DFT results

| Crystal | Space group | Method | Smallest vertical quasi-particle gap at the G₀W₀ level with an r²SCAN reference [eV] | Difference between the direct and fundamental band gaps (G0W0 from r2SCAN) [eV] | experiment |
|---|---|---|---|---|---|
| Sr5Nb4O15 | P-3c1, #165 | G0W0@r2SCAN | 4.90 | 0.04 | band gap = 4.04 eV (powder, diffuse reflectance onset) |